The Fe 2p3/2 core level of mullite-type Bi2Fe4O9 was studied in hybrid DFT (HSE06), where its binding energy with respect to the top of the valence band equals 706.93 eV. Within HSE06 with spin–orbit coupling, electron transport in Cu2 S2 Se2 Sn1 Zn1 (Fmm2, #42) is found to have a thermoelectric power (TEP) at 300 K with doping of 1e+18 per cubic centimetre of -240 μV/K, a thermoelectric power (TEP) at 300 K with doping of 1e+19 per cubic centimetre of -88 μV/K and a thermoelectric power (TEP) at 300 K with doping of 1e+20 per cubic centimetre of -44 μV/K. Within DFT (r2SCAN), Eu1 Ir1 P1 (P213, #198) is found to have an absolute local spin moment on Eu including SOC of 6.68 Bohr magnetons and a total spin magnetic moment with spin-orbit coupling of 6.83 μB per formula unit. Within DFT (PBEsol), Mg3 Mn1 O4 (Pmmm, #47) (ε_biax = +0.8% in the (010) plane) is found to have a largest atomic spin magnetic moment of 4.323 Bohr magnetons, a magnetocrystalline anisotropy per atom (positive favours an easy axis over an easy plane) of 0.004 meV/atom, a MAE per unit volume (positive for easy-axis anisotropy) of 0.058 MJ/m³, an orbital moment m_orb of the most strongly magnetic element of -0.001 Bohr magnetons, an E(ε) − E(0) of 0.953 meV/atom and an average in-plane normal stress (+ tensile, − compressive) of 2.203 GPa. Within r2SCAN with HSE06 band edges, Sc-site Er in Sc2S3 (discandium trisulfide) (C2/m, #12) (Wyckoff position 2d (0, 0.5, 0.5), growth conditions most favorable for the defect) is found to have a ΔEf(q = 0) with the Fermi energy at the VBM of 0.03 eV. Within DFT (r2SCAN), CaY2Au2 (P4/mbm) is found to have a ⟨V_Bader⟩(Ca) of 16.8 Å^3, a ⟨V_Bader⟩(Y) of 18.2 Å^3 and a ⟨V_Bader⟩(Au) of 37.9 Å^3. In the lab, GeO2 (P42/mnm) at ambient pressure shows a volume of 9.21 Å³/atom (diffraction). Within AM05, CaCl2-type germanium(IV) oxide (Pnnm, #58) (pressurized to 4.5 GPa) is found to have a cell volume per atom of 9.2 Å³ per atom. TaAg2Cu3 (P4mm) was studied in DFT (r2SCAN), where its softest optical mode frequency at q = 0 (negative if unstable) equals 72.00 cm-1.